DFT results

| compound | symmetry | case | expt. | theory | remark | result |
|---|---|---|---|---|---|---|
| MgSn2O5 | Cmcm | F on O's site, site 8f at 0 0.05 0.12, in the growth that favours it most | - | r²SCAN with HSE06 band edges | - | defect formation energy ΔH_D,q (q = +1, E_F = E_V) -2.45 eV; defect formation energy ΔH_D,q (q = 0, E_F = E_V) 1.10 eV |
| antifluorite Mg2Sn | Fm-3m | - | shear modulus 34.2 GPa (Voigt average from measured stiffnesses), C11 82.4 GPa (sound velocities), C12 20.8 GPa | HSEsol | - | aggregate shear modulus 35.6 GPa; E (polycrystalline average) 85.5 GPa; ν_iso 0.200; elastic stiffness c11 89.2 GPa; elastic stiffness c12 26.8 GPa; elastic stiffness c13 26.8 GPa |
| HfNi2B2 | I4/mmm | - | - | r2SCAN | - | mean density of states in a window of roughly ±0.2 eV centred on E_F 0.511 states/eV per atom |
| beta-NaFeO2-type GaLiSe2(100) | - | - | - | r²SCAN+rVV10 | - | surface energy per unit area 0.54 J/m² |
| tetragonal Pt4Pd4Mo | No. 139 | - | - | r2SCAN | - | electronic DOS at the Fermi energy 1.05 per eV per atom |
| monoclinic ordered Cs1.75Na0.25HgGeTe4 | No. 5 | - | - | HSEsol | - | computed band gap E_g 1.14 eV |
| Ta2Ni3Pt4 | C2/m | - | - | r2SCAN | - | unscreened intraband plasma energy 3.36 eV; lowest bare plasma energy over all polarisations 2.77 eV; solar absorptance at zero transmittance 42 %; light transmittance τ_v of a 10 nm layer 16 %; width of the energy range where the principal components of Re ε differ in sign 0.00 eV; mean imaginary part of the interband dielectric function from 800 to 2500 nm 38 |
| cubic AlNaK2F6 | No. 225 | - | - | r2SCAN | - | ratio of bulk modulus to shear modulus 1.61; speed of sound (longitudinal) 5.71 km s⁻¹; speed of sound (transverse waves) 3.33 km s⁻¹; mean sound velocity v_m 3.69 km s⁻¹; Debye temp. 465 K; κ_L,min 1.2 W m-1 K-1 |
| monoclinic Ag3PdBa3 | No. 12 | - | - | r2SCAN | - | 5p orbital population per Ba atom (occupied states) 6.0; barium 5p band centre (filled states only, Fermi level at zero) -14.24 eV; 4d orbital population per Pd atom (occupied states) 9.7; palladium 4d band centre (filled states only, Fermi level at zero) -2.37 eV; 4d orbital population per Ag atom (occupied states) 9.9; silver 4d band centre (filled states only, Fermi level at zero) -4.91 eV |
| orthorhombic In5ZnZr6(010) | No. 65 | - | - | RPBE | - | nitrogen adsorption energy calculated with the RPBE functional -1.57 eV |
| D022 Al3Nb(100) | - | 7.6 Å slab | bulk Al3Nb (phase not stated): band gap 0 eV (metallic, no gap) | vdW-DF-cx | - | computed band gap E_g 0.00 eV |
| orthorhombic Pd3Ta2Se8 | No. 55 | Se vacancy (V(Se)), Wyckoff position 4h (0.07, 0.38, 0.5), at the chemical potential limit most favourable to the defect | - | r²SCAN with HSE06 band edges | further charges may be stable | energy of defect formation with the Fermi level at the gap centre 1.33 eV |
| hexagonal AuAgY2S4 | No. 187 | - | - | r²SCAN+rVV10 | - | NN Au–S separation 2.28 angstrom; NN Ag–S separation 2.34 angstrom; NN Y–S separation 2.73 angstrom |
| TaNbZn | Cmmm | - | - | r2SCAN | - | NN Ta–Zn separation 2.75 angstrom; NN Nb–Zn separation 2.81 angstrom; d_NN(Ta–Ta) 2.81 angstrom |
| Ho2SiAt2 | R-3m | - | - | r²SCAN+rVV10 | - | energy separation ΔE to the next valence band 0.00 eV |
| hexagonal Al3NiPdPtZr3 | No. 190 | - | - | r2SCAN | - | mass per unit volume 7.720 g/cm^3; mean nearest-neighbour distance 2.638 angstrom; unit-cell edge length a 7.075 angstrom; c lattice constant 7.094 angstrom |
| orthorhombic AlHg2CuTe4 | No. 31 | - | - | HSE06 | - | ΔH_f -0.39 eV atom⁻¹ |
| amorphous SiTiO4 on monolayer WS2 | - | - | - | r2SCAN | a learned potential made the glass; this method failed its lab check | insulator density 2.429 g/cm^3; optical permittivity of the dielectric 2.849 |
| rhombohedral ordered Zr0.5Ti0.5As | No. 160 | neutral As on the Zr site (As(Zr)), 28-atom supercell, referenced to the pure elements | - | HSE06 | doubtful: it includes the strain energy of another functional's geometry | E_form 3.44 eV |
| KUO3 | Pm-3m | - | - | r²SCAN+U | - | energy above hull (E_hull) 0.0 meV atom⁻¹; mass per unit volume 6.75 g/cm^3 |
| orthorhombic ScAlN2(010) [wurtzite (10-10)]/orthorhombic MgGeN2(100) | - | - | - | r²SCAN+rVV10 with HSE06 band edges | - | valence band discontinuity ΔE_v (positive if higher in ScAlN2) -0.04 eV; conduction band discontinuity ΔE_c (positive if higher in ScAlN2) 0.00 eV |
| triclinic CsIBr6 | No. 2 | P-1 starting geometry | - | AM05 | - | computed smallest valence-to-conduction band gap at the same k-point 1.806 eV |
| Pt5Ag2Zn | I4/mmm | - | - | r2SCAN | metallic, and in good metals electrons carry most of the heat | ratio of bulk modulus to shear modulus 3.48; speed of sound (longitudinal) 4.00 km s⁻¹; speed of sound (transverse waves) 1.82 km s⁻¹; mean sound velocity v_m 2.06 km s⁻¹; Debye temp. 246 K; κ_L,min 0.69 W m-1 K-1 |
| InGaO3 | R-3 | (01-12) surface, ending in O over O and In | - | r2SCAN | - | out-of-plane displacement of outer oxygen atoms (positive away from the slab centre) -0.04 angstrom |
| monoclinic Ba6PS2At3 | No. 12 | - | - | r²SCAN+rVV10 | - | volume 38.8 Å³ per atom |
| triclinic VZr9O20 | No. 1 | - | - | r²SCAN+U | - | K 126 GPa |
| monoclinic Na5SiP3 | No. 14 | - | - | r2SCAN | - | ΔH_f -0.55 eV atom⁻¹ |
| tetragonal HfGeSe | No. 129 | - | - | r2SCAN | - | a-axis plasma energy 3.2 eV; Drude plasma energy ħω_p in the c direction 1.1 eV |
| orthorhombic TiAl4GeO10 | No. 38 | lattice parameters set to Al4HfTiO10 values | - | HSE06 | - | mean nearest-neighbour distance 1.857 angstrom; mean bond length between the Ge site and its 6 nearest neighbours 1.945 angstrom |
| trigonal InGeIrO6 | No. 163 | - | - | r2SCAN | - | T_N 356 K; mean-field estimate of the ordering temperature 505 K; θ_CW 392 K; bandwidth of the spin-wave dispersion 188 meV; speed of the fastest magnons 22 km s⁻¹; slowest magnon speed 10 km s⁻¹ |
| Ir2O3 | R-3c | - | - | r2SCAN | - | mass per unit volume 13.06 g/cm^3; cohesive energy 5.03 eV atom⁻¹ |
| tetragonal YLa2Sb2 | No. 127 | - | - | r²SCAN+rVV10 | - | compression modulus 61 GPa |